DFT results

crystal	symmetry	case	functional	calculated electronic band gap [eV]	experiment
RbSc(AsO4)F	Pna21	-	DFT-HSE06	6.3	-
Fe2Rh6Pt	C2/m	-	DFT-HSE06	0.0	-
La2H4S	R-3m	-	DFT-HSE06	2.8	-
Fe6AlGa	P4/mmm	1 + 1 superlattice	DFT-HSE06	0.0	-
scheelite-type CaMoO4	-	biaxial ε∥ = +0.5%, (110) plane	DFT-HSE06	5.1	unstrained CaMoO4 (I41/a): band gap 3.87 eV (powder, optical band gap)
SiPF	P3m1	-	DFT-HSE06	3.4	-
CsBiBeS3	P21/m	-	DFT-HSE06	2.6	-
Ba3MgTa2O9	P-3m1	r2SCAN-optimized structure	r²SCAN0	6.0	-
Ba2YTaS6	R-3m	-	DFT-HSE06	1.1	-
KLaS2	R-3m	-	DFT-HSE06	3.5	KLaS2 (R-3m): optical gap 3.82 eV (at room temperature, from the photoluminescence excitation spectrum, on a lightly Eu-doped single crystal)
Ca2Ir2In	P4/mbm	(100)-oriented surface, 6.9 Å thick film	DFT (LDA)	0.0	-
Mg3Pb4S3Se4	R3m	-	DFT-HSE06	0.7	-
MgCdI4	R-3m	-	DFT-HSE06	3.3	-
In2GeSe	I-42d	-	DFT-HSE06	0.4	-
BaHfV2O8	P-3m1	+2% biaxial (10-10) strain at constant perpendicular cell length	TPSSh	4.1	-
CdHg3BeSe5	Imm2	-	DFT-HSE06	0.7	-